## orthorhombic PbBaF₆ (Cmme, orthorhombic)
a learned potential, on a structure that the potential relaxed and DFT didn't results
volume of the MLFF-optimized structure without DFT optimization: 14.95 Å³/atom
E_f (MLIP energy and geometry, not DFT-relaxed): -2.832 eV/atom
machine-learned force field energy above the hull of competing phases (MLFF-optimised geometry, not optimised by DFT): 33 meV/atom
measured: PbBaF6 (R-3m): volume 15.08 Å³/atom (diffraction)

## tetragonal NiCr₄H₅ (I-4m2, tetragonal)
a learned potential, on a structure that the potential relaxed and DFT didn't results
volume of the MLFF-optimized structure without DFT optimization: 7.54 Å³/atom
E_f (MLIP energy and geometry, not DFT-relaxed): 0.119 eV/atom
machine-learned force field energy above the hull of competing phases (MLFF-optimised geometry, not optimised by DFT): 130 meV/atom

## monoclinic Hf₇O₁₀F₈ (P2₁/m, monoclinic)
a learned potential, on a structure that the potential relaxed and DFT didn't results
volume of the MLFF-optimized structure without DFT optimization: 13.24 Å³/atom
E_f (MLIP energy and geometry, not DFT-relaxed): -3.898 eV/atom
machine-learned force field energy above the hull of competing phases (MLFF-optimised geometry, not optimised by DFT): 66 meV/atom

## orthorhombic Be₂Zr₃SiB₃ (Amm2, orthorhombic)
a learned potential, on a structure that the potential relaxed and DFT didn't results
volume of the MLFF-optimized structure without DFT optimization: 11.95 Å³/atom
E_f (MLIP energy and geometry, not DFT-relaxed): -0.784 eV/atom
machine-learned force field energy above the hull of competing phases (MLFF-optimised geometry, not optimised by DFT): 63 meV/atom

## cubic SnPtCaLi (F-43m, cubic)
a learned potential, on a structure that the potential relaxed and DFT didn't results
volume of the MLFF-optimized structure without DFT optimization: 18.83 Å³/atom
E_f (MLIP energy and geometry, not DFT-relaxed): -0.697 eV/atom
machine-learned force field energy above the hull of competing phases (MLFF-optimised geometry, not optimised by DFT): 65 meV/atom

## monoclinic MnBF₆ (P2₁/m, monoclinic)
a learned potential, on a structure that the potential relaxed and DFT didn't results
volume of the MLFF-optimized structure without DFT optimization: 12.87 Å³/atom
E_f (MLIP energy and geometry, not DFT-relaxed): -2.769 eV/atom
machine-learned force field energy above the hull of competing phases (MLFF-optimised geometry, not optimised by DFT): 98 meV/atom

## tetragonal Mn₃Na₅N₄ (P-42m, tetragonal)
a learned potential, on a structure that the potential relaxed and DFT didn't results
volume of the MLFF-optimized structure without DFT optimization: 13.25 Å³/atom
E_f (MLIP energy and geometry, not DFT-relaxed): -0.031 eV/atom
machine-learned force field energy above the hull of competing phases (MLFF-optimised geometry, not optimised by DFT): 185 meV/atom

## monoclinic CuPCl₈ (C2/c, monoclinic)
a learned potential, on a structure that the potential relaxed and DFT didn't results
volume of the MLFF-optimized structure without DFT optimization: 27.76 Å³/atom
E_f (MLIP energy and geometry, not DFT-relaxed): -0.627 eV/atom
machine-learned force field energy above the hull of competing phases (MLFF-optimised geometry, not optimised by DFT): 62 meV/atom